DFT results

Task: estimate the DFT (LDA) result for TaSi$_{5}$Mo$_{2}$Ru$_{4}$ [I4/mmm, #139].
Answer: volume 13.2 Å³ per atom

Task: estimate the mBEEF result for ordered Sn$_{0.5}$Ge$_{0.25}$Si$_{0.25}$ [P3m1, #156] (+0.75% biaxial strain in the (11-20) plane).
Answer: volume 28.1 Å³ per atom

Task: estimate the DFT-PBEsol result for NaYCo$_{4}$O$_{8}$ [F-43m, #216].
Answer: volume 10.3 Å³ per atom

Q: What does r2SCAN+D3(BJ) give for VNO$_{2}$F$_{6}$ [Cmmm, #65] (remark: doubtful)?
A: The volume is 12.3 Å³ per atom.

Q: What does DFT-r2SCAN give for BaLa$_{2}$MnS$_{5}$ [I4/mcm, #140]?
A: The volume is 24.7 Å³ per atom.
Measurements on BaLa2MnS5 (I4/mcm) find a volume of 24.61 Å³/atom (diffraction).

Q: What does OFR2 give for V2GaC [R3m]?
A: The volume is 11.7 Å³ per atom.

Task: estimate the r2SCAN+U+rVV10 result for ordered TiI1.5Br1.5 [Pm].
Answer: volume 33.3 Å³ per atom

Q: What does DFT-PBEsol give for BaSrMnWO6 [F-43m]?
A: The volume is 13.0 Å³ per atom.

Q: What does DFT-r2SCAN give for Sc$_{4}$Sb$_{2}$TeSe [P2/m, #10]?
A: The volume is 24.2 Å³ per atom.

Task: estimate the r2SCAN+rVV10 result for C$_{15}$H$_{11}$ClO [P-1, #2].
Answer: volume 9.8 Å³ per atom

Q: What does r2SCAN+U give for Ce7Y2Pt2Pa2O24 [Immm]?
A: The volume is 13.3 Å³ per atom.

Q: What does DFT-r2SCAN give for Bi$_{2}$MgO$_{5}$ [Cmcm, #63]?
A: The volume is 15.4 Å³ per atom.

Q: What does DFT-r2SCAN give for Pt$_{8}$Al [Cmmm, #65]?
A: The volume is 15.1 Å³ per atom.

Q: What does DFT-r2SCAN give for CoNi$_{3}$ [P4/nmm, #129]?
A: The volume is 10.6 Å³ per atom.

Q: What does DFT-r2SCAN give for Li$_{2}$PdGe [F-43m, #216]?
A: The volume is 13.7 Å³ per atom.

Q: What does DFT-r2SCAN give for WAl [Fd-3m, #227]?
A: The volume is 15.0 Å³ per atom.

Task: estimate the DFT-PBEsol result for NbCoGe [P6$_{3}$mc, #186].
Answer: volume 14.2 Å³ per atom

Task: estimate the DFT-r2SCAN result for RaBe(PO$_{4}$)F [Cc, #9].
Answer: volume 13.0 Å³ per atom

Task: estimate the DFT-r2SCAN result for Ag$_{2}$Al$_{3}$ [P-3m1, #164].
Answer: volume 17.6 Å³ per atom

Q: What does HSE06+D3 give for β-K2SO4-type Tl$_{2}$SeO$_{4}$ (remark: D3 may have made this false)?
A: The volume is 20.6 Å³ per atom.
Measurements on it find a volume of 18.91 Å³/atom (diffraction).

Q: What does DFT-r2SCAN give for Ba3Ni3As4 [Cmcm]?
A: The volume is 24.7 Å³ per atom.

Task: estimate the DFT-PBEsol result for HgZn$_{7}$S$_{6}$Te$_{2}$ [P3m1, #156] (+3% biaxial strain in the (0001) plane).
Answer: volume 22.9 Å³ per atom

Task: estimate the r2SCAN+rVV10 result for NbMoTe$_{4}$ [Amm2, #38] (-0.8% uniaxial strain along [100]).
Answer: volume 26.4 Å³ per atom

Task: estimate the DFT-PBEsol result for Ir$_{3}$Sn$_{4}$ [R-3m, #166].
Answer: volume 20.1 Å³ per atom

Task: estimate the DFT-r2SCAN result for Ir$_{3}$GaAl$_{2}$ [P4/mmm, #123].
Answer: volume 13.6 Å³ per atom

Q: What does DFT-r2SCAN give for Ta$_{3}$Nb$_{6}$Mo [P2$_{1}$/m, #11]?
A: The volume is 17.8 Å³ per atom.

Task: estimate the DFT-r2SCAN result for CuZn$_{2}$AlSe$_{4}$ [Pmn2$_{1}$, #31].
Answer: volume 22.2 Å³ per atom

Q: What does optB88-vdW give for Pt$_{3}$S$_{2}$Se$_{4}$ [P3m1, #156]?
A: The volume is 21.2 Å³ per atom.

Task: estimate the MACE-MPA-0 (machine-learned potential) result for double perovskite Sr$_{2}$AlTaO$_{6}$ (at 8 GPa).
Answer: volume 11.6 Å³ per atom

Task: estimate the DFT-PBEsol result for B19 TiAu [Pmma, #51] (-1% biaxial strain in the (100) plane).
Answer: volume 16.0 Å³ per atom
In experiments on unstrained TiAu (Pm-3m), the volume is 17.23 Å³/atom (diffraction).

Q: What does DFT-PBEsol give for Pt$_{4}$Al$_{3}$GaGe$_{4}$ [P-43m, #215]?
A: The volume is 17.4 Å³ per atom.

Task: estimate the r2SCAN+rVV10 result for Co$_{2}$Zn$_{3}$Sb$_{4}$ [P2$_{1}$, #4].
Answer: volume 18.2 Å³ per atom